DFT results

| compound | space group | case | theory | result | measured |
|---|---|---|---|---|---|
| In3P2As | #115 | - | PET-OMat-S (machine-learned potential) | lowest optical phonon at the zone centre (negative if imaginary) 42.04 cm⁻¹; mean lattice thermal conductivity at 300 K 27.89 W/(m K); lattice thermal conductivity across the c axis at 300 K 30.59 W/(m K); lattice thermal conductivity along the c axis at 300 K 22.50 W/(m K); mean lattice thermal conductivity at 300 K with a single isotope of each element 27.96 W/(m K) | - |
| Sc3Mg2Al | #164 | - | r2SCAN | states at the Fermi level 0.86 per eV per atom | - |
| Mg3ZnSn2O8 | P-3m1 | - | r²SCAN+rVV10 | mean electron effective mass 0.32 m_e | - |
| Ca3Sn2Se2S3 | #139 | - | r²SCAN+rVV10 | bulk modulus 58 GPa | - |
| Be2(BO3)(OH) | #61 | electrons as charge carriers | HSE06+SOC | Seebeck coefficient at 600 K (doping 1e+18 per cm³) -504 μV/K; Seebeck coefficient at 600 K (doping 1e+19 per cm³) -308 μV/K; Seebeck coefficient at 600 K (doping 1e+20 per cm³) -134 μV/K | - |
| MnSeO4·5H2O | P-1 | - | r²SCAN+U+rVV10 | effective density of valence states at 300 K 5e+20 per cm³; distance to the next valence band of its spin 0.15 eV; distance to the valence top of the other spin 2.07 eV | - |
| BiSbAs | #8 | - | r²SCAN+rVV10 | volume 29 Å³/atom | - |
| Zn4P6N12Se | I-43m | (100) surface, ending in half a plane of P over 2 Zn | r2SCAN | theoretical gap at face 1.33 eV | - |
| GdCoSi3 | #107 | - | r2SCAN | field gradient Vzz (Gd) 4.09 ×10²¹ V/m²; field gradient's asymmetry (Gd) 0.00; quadrupole coupling size (Gd) 125 MHz; highest NQR line (Gd) 62.7 MHz; field gradient Vzz (Co) -1.78 ×10²¹ V/m²; field gradient's asymmetry (Co) 0.00 | - |
| C10H8N2S2 | #14 | at 6 GPa | rVV10 | volume 9 Å³/atom | C10H8N2S2 (P21/c) at ambient pressure: volume = 10.94 Å³/atom (153 K, diffraction) |
| La2ZnAl | #25 | - | r2SCAN | colour CIELAB (L*) 83; colour CIELAB (a*) 0.00; colour CIELAB (b*) 0.00; colour CIELAB (C*) 0.00 | - |
| BaAgSb | #194 | (10-12) surface, terminated by AgSb over 2 Ba, from the bulk band edges | HSE06 | surface ionization energy 3.2 eV | - |